{"compound": "W3Ta8Mo", "space_group": "Immm", "system": "at 16 GPa", "method": "r2SCAN+SOC", "mean atomic volume [Å3/atom]": 16.1}
{"compound": "SrGeTeO6", "space_group": "P312", "system": "electrons", "method": "HSE06+SOC", "maximum power factor divided by relaxation time at 300 K [×10¹⁰ W/(m K² s)]": 2.8, "maximum power factor divided by relaxation time at 600 K [×10¹⁰ W/(m K² s)]": 7.7, "maximum power factor divided by relaxation time at 900 K [×10¹⁰ W/(m K² s)]": 14}
{"compound": "Nd2Rh3Al9", "space_group": "Cmcm", "method": "the Hubbard-I limit (on PBEsol, with multiplets scaled to measurement)", "valency of the f-element ion within the Hubbard-I approximation": 3, "VB → f electron transfer energy in the Hubbard-I limit [eV]": 2.7}
{"compound": "TiRh5", "space_group": "Cmmm", "system": "at 15 GPa", "method": "LDA", "mean atomic volume [Å3/atom]": 12.8}
{"compound": "matlockite-type PbBrF", "method": "PBE+D3, Reuss's bound, as under hydrostatic pressure", "bulk modulus B [GPa]": 43}
{"compound": "V5P3", "space_group": "P6_3/mcm", "method": "r2SCAN", "bulk resistivity times mean free path along the axis where the product is largest [×10⁻¹⁶ Ω m²]": 18.4, "current spin polarisation P [%]": -4}
{"compound": "RuO3", "space_group": "P6_322", "method": "r2SCAN", "ε″ (interband, 3 eV)": 9.5, "ε″ (interband, 5 eV)": 2.6}
{"compound": "SrYO(BO3)", "space_group": "Pnma", "system": "electrons", "method": "r2SCAN+SOC", "peak thermoelectric power factor per relaxation time at 600 K for a thermopower magnitude of 100 μV/K or more [×10¹⁰ W/(m K² s)]": 9.6}
{"compound": "LaCrCl2F4", "space_group": "I4/mmm", "system": "treated as non-magnetic", "method": "PBEsol+U", "remark": "doubtful: it includes the strain energy of another functional's geometry", "energy difference ΔE relative to the ferromagnetically initialised solution [meV per Cr atom]": 3307}
{"compound": "Ba8SrIn4N", "space_group": "I4/m", "method": "r2SCAN", "modulus of rigidity [GPa]": 10.2, "Young's modulus of elasticity [GPa]": 25.9, "Poisson ratio (ν)": 0.27, "density ρ [g/cm³]": 4.76, "bulk modulus −V(∂P/∂V) [GPa]": 18.7, "universal anisotropy": 0.46}
{"compound": "Zn2GeSiN4", "space_group": "I-42m", "method": "SCAN", "computed direct band gap [eV]": 2.215}
{"compound": "Rb2SiH6", "space_group": "Fm-3m", "system": "-1% biaxial strain in the (111) plane", "method": "PBEsol", "mh* (harmonic average over directions) [mₑ]": 1.230, "strain energy [meV/atom]": 0.815, "mean biaxial stress (tension positive) [GPa]": -0.416}
{"compound": "TlSr2NbO6", "space_group": "P2_1/c", "method": "r2SCAN", "mean atomic volume [Å3/atom]": 14.0}
{"compound": "AgMg2AlSe4", "space_group": "I-42m", "system": "Cr on Mg's site", "method": "DD-RSH-CAM", "trap depth Ec − Et (+1/0) [eV]": 3.37, "trap level Et − Ev (0/-1) [eV]": 3.32}
{"compound": "Sc2Ti2Ge2N", "space_group": "I4/mmm", "method": "r2SCAN", "fractional change in magnetic moment per fractional change in volume": 4.49, "bulk modulus −V(∂P/∂V) [GPa]": 124}
{"compound": "Ni5SbAs", "space_group": "P4/mmm", "method": "Meep, on r2SCAN", "wire-grid polarizer extinction ratio at 365 nm [dB]": 23.4, "wire-grid polarizer transmittance at 365 nm [%]": 65}
{"compound": "Ni3AuC", "space_group": "Pm-3m", "method": "r2SCAN", "spontaneous magnetization [T]": 0.19, "electron spin polarisation at εF [%]": 31}
{"compound": "FeP4", "space_group": "C2/c", "method": "r2SCAN", "energy offset between the first and second valence bands [eV]": 0.00}
{"compound": "ScMn2B2", "space_group": "I4/mmm", "method": "r2SCAN", "optical reflectivity R at 450 nm [%]": 57, "optical reflectivity R at 550 nm [%]": 57, "optical reflectivity R at 633 nm [%]": 54, "optical reflectivity R at 650 nm [%]": 54}
{"compound": "Cu6AlSi", "space_group": "P-6m2", "system": "spin-orbit: if heavy", "method": "phonons alone in r2SCAN, at 300 K", "r2SCAN electron-phonon resistivity at 300 K, SOC-corrected where applicable [μΩ-cm]": 6.30, "electron mean free path λ at 300 K (r2SCAN, with any SOC correction) [nm]": 14.4}
{"compound": "AgBi3Se5", "space_group": "C2/m", "method": "r2SCAN+rVV10", "elastic stiffness C11 [GPa]": 58.3, "elastic stiffness C12 [GPa]": 34.7, "elastic stiffness C13 [GPa]": 36.6, "elastic stiffness C22 [GPa]": 83.4, "elastic stiffness C23 [GPa]": 28.1, "elastic stiffness C33 [GPa]": 76.5}
{"compound": "CdS", "space_group": "P6_3mc", "system": "P atom occupying a S lattice site (P_S), on the 2b lattice site, (x, y, z) = (1/3, 2/3, 0.96)", "method": "r2SCAN+rVV10 with HSE06 band edges", "trap level Et − Ev (+2/+1) [eV]": 0.17, "trap depth Ec − Et (+2/+1) [eV]": 2.00, "trap level Et − Ev (0/-1) [eV]": 1.03, "trap depth Ec − Et (0/-1) [eV]": 1.14}
{"compound": "Ba2PtAg", "space_group": "Amm2", "method": "r2SCAN", "DOS at EF with SOC [per eV per atom]": 0.60}
{"compound": "Ta5Ru", "space_group": "C2/m", "system": "uniaxial [010] strain of -3%", "method": "PBEsol", "mean atomic volume [Å3/atom]": 16.7}
{"compound": "Si", "system": "interstitial N (N_i) diffusion, q = +1", "method": "r2SCAN", "remark": "The lowest form's or the saddle's largest moves, in the smaller cell and then in HSE06, add up to over 0.8 Å, so HSE06's value is less sure", "migration energy (Em) parallel to [0 1 1] [eV]": 1.08, "upper bound on the 3D migration barrier [eV]": 1.13}
{"compound": "Fe4Ge3Si", "space_group": "R3", "system": "(11-23) surface", "method": "r2SCAN", "E_surf [J/m²]": 1.27}
{"compound": "GdAu", "space_group": "Cmcm", "method": "r2SCAN", "mean atomic volume [Å3/atom]": 24.5, "expt.": "GdAu (Pm-3m): volume 23.19 Å³/atom (diffraction)"}
{"compound": "Ru2Si", "space_group": "Pnma", "method": "HSE06", "computed E_gap [eV]": 0.00}
{"compound": "Ca3Ag5", "space_group": "P-62m", "method": "r2SCAN", "avg. Bader vol. (Ca) [Å³]": 14.9, "avg. Bader vol. (Ag) [Å³]": 29.3}
{"compound": "ScNiPtCu", "space_group": "Pmmm", "method": "r2SCAN", "elastic stiffness C11 [GPa]": 252, "elastic stiffness C12 [GPa]": 124, "elastic stiffness C13 [GPa]": 137, "elastic stiffness C22 [GPa]": 227, "elastic stiffness C23 [GPa]": 134, "elastic stiffness C33 [GPa]": 241}
{"compound": "stannite-type Cu2ZnSnS4", "system": "Cd atom occupying a Zn lattice site (Cd_Zn), on 1 of 4 sublattice sites", "method": "BEEF-vdW", "computed occupied-unoccupied gap [eV]": 0.151}
{"compound": "In5GaP5Bi", "space_group": "Pmm2", "method": "r2SCAN", "mean atomic volume [Å3/atom]": 26.6}